With r2SCAN shifted to the HSE06 gap, we obtain for K3Ba2PaO6 (C2/m) a long-wavelength limit of the optical refractive index n_∞ of 1.79, a high-frequency relative permittivity of 3.22, a real refractive index (589 nm) of 1.82, a double refraction at long wavelengths of 0.057, a Δn at 589 nm of 0.062 and a V-number of 38. With r2SCAN+rVV10, we obtain for Na3Sb(0001) (P6_3/mmc) on top of La2O2S(0001) (P-3m1) an interfacial work of separation of 0.44 J/m^2, a shortest distance across the interface of 2.24 angstrom and an interface dipole of -0.18 eV. Calculations on FeCo3Al4 (P4/mmm) with r2SCAN meta-GGA yield a stiffness coefficient c11 of 329 GPa, a stiffness coefficient c12 of 81.4 GPa, a stiffness coefficient c13 of 105 GPa, a stiffness coefficient c33 of 234 GPa, a stiffness coefficient c44 of 134 GPa and a stiffness coefficient c66 of 144 GPa. With r2SCAN meta-GGA, we obtain for Na5Dy4Si4O16F (I-4) an ab-plane effective electron mass of 0.50 m0 and an electron effective mass along [001] of 0.54 m0. With r2SCAN meta-GGA, we obtain for FeB (Pnma) a density of states within about 0.2 eV of the Fermi energy of 0.532 states/eV per atom, a spin polarization around the Fermi energy of -45.40 % and a largest atomic spin magnetic moment of 2.172 μB. Experiment gives FeB (Pnma) an ordered moment of 1.1 μB (for Fe, 4 K, magnetisation). With r2SCAN meta-GGA, we obtain for YNi2GaSi (P4/nmm) a temperature coefficient of resistance (TCR) at 300 K of 0.37 % per K, a ρ(77 K) of 3.5 μΩ cm, a lowest 8 nm nanowire resistivity among the three axes at 300 K of 29 μΩ cm, a 300 K current-weighted mean free path of conduction electrons of 5.1 nm, a Drude lifetime τ_D at T = 300 K of 9.3 fs and an electronic thermal conductivity from the Wiedemann–Franz law at 300 K of 33 W/mK. With r2SCAN meta-GGA, we obtain for Ni2Au2In (Imma) a calculated fundamental gap including spin–orbit effects of 0.00 eV. With r2SCAN meta-GGA, we obtain for Ho2CdGe2(110) surface (P4/mbm) a work function φ of 3.77 eV. Calculations on Sr3Nb2O7(101) surface (I4/mmm) with r2SCAN meta-GGA yield a specific surface energy of 1.10 J/m^2. Calculations on MgZnHg2STe3 (Pm) with DFT (PBEsol) yield a polycrystalline transverse sound velocity of 1.558 km s⁻¹ and an elastic-constant Debye temperature T_D of 167.9 K. Calculations on In2Al2As3N (Amm2) with DFT-LDA yield a volume of 21.1 Å³/atom. Calculations on F-43m ZnS(110) on P21/m HfSe3(001), fit 2 with r2SCAN+rVV10 yield an interfacial work of separation of 0.229 J/m^2, a shortest distance across the interface of 3.42 angstrom and an interface dipole of 0.121 eV. Calculations on Nb(Zr) in 1T-ZrS2 with r2SCAN+rVV10 with HSE06 band edges yield a ZPL energy for hole capture by the 0 charge state of 1.01 eV, a reorganisation energy λ for hole capture by a centre of charge 0 of 0.28 eV, a mean energy of the phonons coupled to hole capture by a centre of charge 0 of 35 meV, a S (Huang–Rhys, lower bound) for h⁺ capture at q = 0 of 7.8, a classical activation barrier to radiationless hole capture at a centre of charge 0 of 0.48 eV and a peak photon energy emitted if hole capture by the 0 charge state is radiative of 0.73 eV. With HSE06 hybrid DFT, we obtain for NaCuHfS3 (P2_1/m) a calculated lowest direct bandgap of 1.33 eV, a calculated fundamental gap including spin–orbit effects of 1.30 eV and a calculated smallest direct gap including spin–orbit coupling (SOC) of 1.33 eV. As measured, NaCuHfS3 (Pnma) has a band gap of 1.5 eV (powder, diffuse reflectance). With r2SCAN meta-GGA, we obtain for SrCu2ZnAl (Imm2) a C_abs/V of a small sphere in water (400–700 nm) of 25 μm²/μm³ and a C_abs/V of a small sphere in water (700–1350 nm) of 3.7 μm²/μm³. With HSE06 hybrid DFT, we obtain for hexagonal perovskite Ba5Ta4O15 (+1.6% strain applied along the [1-100] axis) a mean lateral strain ε_lat of -0.420 %. With r2SCAN meta-GGA, we obtain for Hf6Pd7Al16 (Fm-3m) a directionally averaged linear thermal expansion coefficient α_L at 100 K of 5.5 10⁻⁶/K, a directionally averaged linear thermal expansion coefficient α_L at 200 K of 8.6 10⁻⁶/K, a directionally averaged linear thermal expansion coefficient α_L at 300 K of 9.6 10⁻⁶/K, a directionally averaged linear thermal expansion coefficient α_L at 400 K of 10.0 10⁻⁶/K, a directionally averaged linear thermal expansion coefficient α_L at 500 K of 10.2 10⁻⁶/K and a directionally averaged linear thermal expansion coefficient α_L at 700 K of 10.4 10⁻⁶/K. With r2SCAN meta-GGA, we obtain for Y2V2Ge2C (I4/mmm) a stiffness coefficient c11 of 242 GPa, a stiffness coefficient c12 of 60.5 GPa, a stiffness coefficient c13 of 37.8 GPa, a stiffness coefficient c33 of 220 GPa, a stiffness coefficient c44 of 60.9 GPa and a stiffness coefficient c66 of 103 GPa. With r2SCAN+rVV10, we obtain for Sc2GeBr2 (R-3m) (evaluated at temperature T = 300 K) a phonon thermal conductivity (κ_ph) of 6.3 W/mK, a lattice thermal conductivity without isotope scattering of 6.4 W/mK, a polycrystalline lattice thermal conductivity (100 nm grain size) of 4.4 W/mK, a lattice thermal diffusivity (D_lat) of 4.0 mm²/s, a C_V per unit volume of 1.59 MJ/(m³ K) and a specific-heat-weighted anharmonic phonon linewidth in percent of frequency of 1.3. With r2SCAN meta-GGA, we obtain for ScIrPdZn (F-43m) a volume of 15.3 Å³/atom. With HSE06 hybrid DFT, we obtain for Ti4CuNi (P4/mmm) an elastic tensor component C33 of 169.9 GPa, an elastic tensor component C44 of 76.19 GPa, a Poisson's ratio (Hill) of 0.317, an aggregate compressional wave velocity V_P of 6.141 km s⁻¹, a polycrystalline transverse sound velocity of 3.180 km s⁻¹ and an elastic-constant Debye temperature T_D of 431.1 K. Calculations on SrMgGa (Pnma) with LAK yield a calculated energy band gap of 0.00 eV. With r2SCAN+D3(BJ)-ATM, we obtain for MgLaNO (Pca21) a directional harmonic mean hole mass ⟨1/m_h*⟩⁻¹ of 0.874 m0. Calculations on C8H18Cl4N2O4Pt (P2_1/c) with r2SCAN+rVV10 yield a m_e* (2° from [001]) of 1.2 m0, an electron effective mass along b of 1.6 m0 and an effective mass of electrons at an angle of 2° to the normal of the (100) plane of 18 m0. Calculations on MgAuIn (F-43m) with HSE06 hybrid DFT yield a lowest zone-center optical phonon frequency (negative if imaginary) of 124.2 cm⁻¹. Calculations on WCr2Al (Imm2) with r2SCAN meta-GGA yield an average partial charge on tungsten by Bader partitioning of -1.17 e, an average partial charge on chromium by Bader partitioning of 0.05 e and an average partial charge on aluminum by Bader partitioning of 1.07 e. With r2SCAN meta-GGA, we obtain for Zr5C4N (R-3m) a ρλ figure of merit along the worst transport axis of 33.1 ×10⁻¹⁶ Ω m². With r2SCAN+rVV10, we obtain for Y5Te5S2 (C2/m) a ρλ figure of merit along the worst transport axis of 222 ×10⁻¹⁶ Ω m². Calculations on ThTcGaH2 (P6_3/mmc) with r2SCAN meta-GGA yield a heat of formation of -0.45 eV/atom. With r2SCAN+U, we obtain for CaFeF5 (P2_1/c) a B_0 of 56 GPa. Calculations on CdZnTe2 (Pmm2) with DFT (PBEsol) yield a volume of 30.9 Å³/atom. With HSE06 hybrid DFT, we obtain for Ba2IrO5 (Pnma) a calculated energy band gap of 2.01 eV.